Computed values

Calculations on BaSrSi₂O₆ (C2/c, no. 15) with DFT-r2SCAN yield a calculated band gap of 5.44 eV.
With DFT-r2SCAN, we obtain for LiMgPtAs (F4̄3m, no. 216) (spin-unpolarized) an energy of formation of -0.52 eV/atom.
With DFT-r2SCAN, we obtain for NaTaO₂ (P6₃/mmc, no. 194) a density of 9.05 g/cm³, an energy above competing phases of 17 meV/atom and a cohesive energy of 6.12 eV/atom.
With r²SCAN+U, we obtain for Lu2MnTcO6 (P21/c) an energy of formation of -2.91 eV/atom.
Calculations on LaRh₂B₂C (I4/mmm, no. 139) with TPSS yield a density of states within about 0.2 eV of the Fermi level of 0.368 states/eV per atom.
With MACE-MPA-0 (machine-learned potential), we obtain for β-Sn (I41/amd) (at 2 GPa) (remark: without LO-TO splitting) a top optical phonon of 123 cm-1. Experiment gives Sn (β-Sn, I41/amd) at ambient pressure a highest zone-centre phonon of 132.5 cm⁻¹ (Γ5 mode, neutron scattering).
Calculations on YFe₂Si₂ (I4/mmm, no. 139) with DFT-r2SCAN yield a density of 5.47 g/cm³, an energy above competing phases of -33 meV/atom, a cohesive energy of 5.14 eV/atom and a states at Fermi level of 0.27 per eV per atom.
Calculations on a 2D sheet of HfZrSe₂Te₂ (Pm, no. 6) (2L) with optB88-vdW yield a cleavage energy of 0.40 J/m2.
With DFT-PBEsol, we obtain for Ti₂InC MAX phase (at a pressure of 5 GPa) a density of states within about 0.2 eV of the Fermi level of 0.300 states/eV per atom.
Calculations on Rb₂AgInBr₆ (R3̄, no. 148) with r²SCAN+rVV10 yield a net moment of 0.00 μB/atom.
Calculations on zinc-blende gallium antimonide (F4̄3m, no. 216) with vdW-DF-C09 (remark: without LO-TO splitting) yield a top optical phonon of 226 cm-1. In the lab, it shows a highest zone-centre phonon of 226 cm⁻¹ (by Raman scattering, on a bulk sample).
Calculations on Si₁₇N₂₁ (C2/m, no. 12) with DFT-r2SCAN yield a volume of 11.2 Å³/atom.
Calculations on Rb2Fe3Te4 (P2) with r²SCAN+rVV10 yield a volume of 29.8 Å³/atom.
With DFT-PBE, we obtain for sodium bifluoride (R3̄m, no. 166) a density of 2.06 g/cm³, an energy above competing phases of -53 meV/atom and a cohesive energy of 3.67 eV/atom. Experimentally, it has a density of 2.14 g/cm³.
Calculations on Ca₃GeN (Pm3̄m, no. 221) with DFT-PBEsol yield an energy of formation of -0.80 eV/atom.
With r²SCAN+rVV10, we obtain for SiCH₂Br₂ (Cc, no. 9) a highest vibration at Γ, without the longitudinal shift of 3041 cm⁻¹, a strongest Raman line between 120 and 400 cm⁻¹ of 366 cm⁻¹, a scattering efficiency of the strongest Raman line between 120 and 400 cm⁻¹ of 144.6 10⁻⁹ per cm and steradian, a scattering efficiency of all the Raman lines between 120 and 400 cm⁻¹, longitudinal ones aside of 321.1 10⁻⁹ per cm and steradian and a share of the strongest Raman line between 120 and 400 cm⁻¹ in the spectrum's area of 19 %.
With DFT-r2SCAN, we obtain for La₃Ag₃As₄ (C2/m, no. 12) a net moment of 0.00 μB/atom.
With DFT-PBEsol, we obtain for NiRuCu2 (I4/mmm) an elastic constant C12 of 198.4 GPa, an elastic constant C13 of 189.2 GPa, an elastic constant C33 of 249.1 GPa, an elastic constant C44 of 116.6 GPa, a largest spin moment on one atom of 0.899 μB and a Drude plasma energy (mean over directions) of 3.459 eV.
Calculations on CaPbGe₂Cl₁₄ (P3̄1c, no. 163) with vdW-DF-cx yield a density of 2.49 g/cm³ and an energy above competing phases of 40 meV/atom.
Calculations on cubic lithium sulfide with DFT-PBEsol (remark: without LO-TO splitting) yield a top optical phonon of 385 cm-1. Experiment gives it a highest zone-centre phonon of 373 cm⁻¹ (powder, Raman spectroscopy).
With DFT-r2SCAN, we obtain for BaLu₂ZnO₅ (Pmmn, no. 59) a density of 8.70 g/cm³, an energy above competing phases of 43 meV/atom and a cohesive energy of 6.04 eV/atom.
Calculations on the (010) surface of PdNiGe (Amm2) (22.2 Å film) with DFT-PBE yield a surface energy of 1.50 J/m2.
Calculations on BeMoO4 (I-4) with DFT-r2SCAN yield a density of 2.44 g/cm³, an energy above competing phases of 13 meV/atom and a cohesive energy of 5.82 eV/atom.
With optB88-vdW, we obtain for C15 CaAl2 (Fd-3m) an energy of formation of -0.41 eV/atom. Measurements on it find a formation enthalpy of -100 kJ/mol.
With DFT-r2SCAN, we obtain for tellurium dioxide (Fdd2, no. 43) a volume of 16.0 Å³/atom. In the lab, TeO2 (P41212) shows a volume of 14.70 Å³/atom (diffraction).
Calculations on NaTlO₂ (R3̄m, no. 166) with r²SCAN+rVV10 yield a density of 8.14 g/cm³, an energy above competing phases of -162 meV/atom and a cohesive energy of 3.56 eV/atom.
Calculations on CdPbS₂ (P4̄m2, no. 115) with DFT-PBEsol yield a mean electron mass of 0.35 m_e.
Calculations on CsK₂Br₃ (Cmcm, no. 63) with r²SCAN+rVV10 yield a density of 2.59 g/cm³ and a cohesive energy of 3.07 eV/atom.
Calculations on Na₂TlBi (Fm3̄m, no. 225) (temperature: 300, doping: 20) with r²SCAN with spin-orbit coupling yield a conductivity mass with 10²⁰ electrons per cm³ at 300 K of 0.11 mₑ and a conductivity mass with 10²⁰ holes per cm³ at 300 K of 0.12 mₑ.
With DFT-PBE, we obtain for the PdNiGe₂(010) surface (P2₁/m, no. 11) (slab thickness = 7.1 Å) a work function of 4.47 eV.
With PBEsol+DMFT at 600 K, paramagnetic, we obtain for TiNbO₄ (Cmmm, no. 65) (double counting: following, kelvin: 600) a paramagnet's gap by DMFT of 0.0 eV, a mass enhancement by DMFT of 1.2, an electronic heat capacity coefficient γ by DMFT, per formula unit of 10.0 mJ/(mol K²), a paramagnet's largest lasting local moment along one axis by DMFT of 0.2 μB and a largest instantaneous local moment along one axis by DMFT of 1.45 μB.
Calculations on TaNiP (Pnma, no. 62) with DFT-PBE yield a density of 11.51 g/cm³, an energy above competing phases of -3 meV/atom, a cohesive energy of 6.23 eV/atom and a states at Fermi level of 0.17 per eV per atom.